Computed values

trigonal In$_{2}$Mg$_{2}$NaBa (P$\bar{3}$m1, trigonal) / PET-OMat-S (machine-learned potential) / Voigt–Reuss–Hill shear modulus: 12.97 GPa / Hill-averaged Young's modulus: 33.11 GPa / elastic tensor component C$_{11}$: 50.51 GPa / elastic tensor component C$_{12}$: 19.62 GPa / elastic tensor component C$_{13}$: 14.70 GPa / elastic tensor component C$_{33}$: 31.28 GPa
cubic CrTlCs$_{2}$F$_{6}$ (Fm$\bar{3}$m, cubic) / r²SCAN / Voigt–Reuss–Hill shear modulus: 16.31 GPa / Hill-averaged Young's modulus: 43.29 GPa / elastic tensor component C$_{11}$: 77.67 GPa / elastic tensor component C$_{12}$: 23.70 GPa / elastic tensor component C$_{44}$: 11.50 GPa / maximum local spin moment: 2.557 μB
cubic zirconium carbide / MACE-MPA-0 (machine-learned potential) / Voigt–Reuss–Hill shear modulus: 187.9 GPa / Hill-averaged Young's modulus: 459.8 GPa / elastic tensor component C$_{11}$: 528.4 GPa / elastic tensor component C$_{12}$: 151.7 GPa / elastic tensor component C$_{44}$: 187.6 GPa / ν$_{VRH}$: 0.224; vs experiment: shear modulus = 170 GPa (cubic, 293 K, polycrystal average from single-crystal data), Young's modulus = 407 GPa (cubic, polycrystal, 293 K), C11 = 472 GPa (rock salt, single crystal), C12 = 99 GPa (rock salt, single crystal), C44 = 159.3 GPa (single crystal, 298 K, carbon-deficient, ZrC0.89 to ZrC0.94), Poisson's ratio = 0.19 (cubic)
rhombohedral Al$_{4}$AuNi$_{2}$ (R$\bar{3}$m, rhombohedral) / MACE-MPA-0 (machine-learned potential) / Voigt–Reuss–Hill shear modulus: 34.66 GPa / Hill-averaged Young's modulus: 93.38 GPa / elastic tensor component C$_{11}$: 127.9 GPa / elastic tensor component C$_{12}$: 81.08 GPa / elastic tensor component C$_{13}$: 77.10 GPa / elastic tensor component C$_{33}$: 205.4 GPa
tetragonal Al$_{5}$PtNi$_{4}$ (P4/mmm, tetragonal) / PET-OMat-S (machine-learned potential) / Voigt–Reuss–Hill shear modulus: 61.63 GPa / Hill-averaged Young's modulus: 164.2 GPa / elastic tensor component C$_{11}$: 198.1 GPa / elastic tensor component C$_{12}$: 142.9 GPa / elastic tensor component C$_{13}$: 146.5 GPa / elastic tensor component C$_{33}$: 202.4 GPa; vs experiment: Al5PtNi4 (alloy, Pm-3m): Young's modulus = 184 GPa (scanning acoustic microscopy and depth-sensing indentation)
rhombohedral ZrBi$_{2}$BaO$_{6}$ (R$\bar{3}$, rhombohedral) / MACE-MPA-0 (machine-learned potential) / Voigt–Reuss–Hill shear modulus: 28.87 GPa / Hill-averaged Young's modulus: 74.67 GPa / elastic tensor component C$_{11}$: 112.7 GPa / elastic tensor component C$_{12}$: 66.50 GPa / elastic tensor component C$_{13}$: 20.22 GPa / elastic tensor component C$_{33}$: 109.8 GPa
monoclinic Zn$_{4}$SeS$_{2}$Te (Cm, monoclinic) / Stillinger-Weber (force field) / Voigt–Reuss–Hill shear modulus: 35.61 GPa / Hill-averaged Young's modulus: 93.83 GPa / Γ-point frequency of the computational cell's topmost phonon branch: 430.9 cm^-1 / alloy formation enthalpy from the Cm parent compounds Zn$_{4}$S$_{3}$Te and Zn$_{4}$Se$_{3}$Te: 7.751 meV per atom / ν$_{VRH}$: 0.318 / v$_{L}$ (polycrystal): 5.255 km/s
cubic CdLiCl$_{3}$ (Pm$\bar{3}$m, cubic) / PBEsol / Voigt–Reuss–Hill shear modulus: 11.50 GPa / Hill-averaged Young's modulus: 31.20 GPa / elastic tensor component C$_{11}$: 67.39 GPa / elastic tensor component C$_{12}$: 20.43 GPa / elastic tensor component C$_{44}$: 6.82 GPa